First-principles data

At the DFT-PBEsol level, the (010) surface of ZnSnAsSb [Cc] (8.6 Å film) shows a calculated minimum direct band gap of 0.720 eV.

At the r2SCAN+rVV10 level, Sc4Se3Te3 [R-3m] shows a calculated minimum direct band gap of 1.267 eV.

According to DFT (LDA), Tl5HF4 [C2/m] has a calculated minimum direct band gap of 1.573 eV.

At the rVV10 level, Kr [P63/mmc] shows a calculated minimum direct band gap of 6.757 eV. As measured, Kr (Fm-3m) has a band gap of 11.6 eV (exciton series limit in absorption and reflection).

At the DFT-HSE06 level, Cd3Zn4SSe6 [Cm] (+1.5% uniaxial strain along [010]) shows a calculated minimum direct band gap of 1.950 eV, an energy difference ΔE with respect to the unstrained lattice of 0.986 meV/atom and a uniaxial stress σ (positive in tension) of 0.928 GPa.

According to LAK, Sn2Ge2STe3 [R3m] has a calculated minimum direct band gap of 0.725 eV.

At the HSE12s level, a sheet of Li2PtBr6 [P-31m] (1 layer) shows a calculated minimum direct band gap of 3.254 eV.

According to B3PW91, C4H9NO4Se [Pc] (at 4.5 GPa) has a calculated minimum direct band gap of 5.226 eV.

According to DFT-HSE06, SnGe2Si3N8 [Cc] has a calculated minimum direct band gap of 4.387 eV.

According to mBJ, Al3PAsSb [Cm] (at 1 GPa) has a calculated minimum direct band gap of 1.464 eV.

At the DSH level, Zn5S4Te [I-4m2] shows a calculated minimum direct band gap of 2.611 eV.

According to DFT-HSE06, Ga3N2P [Cmc2_1] has a calculated minimum direct band gap of 2.936 eV and a hole effective mass mh* harmonically averaged over directions of 0.433 m_e.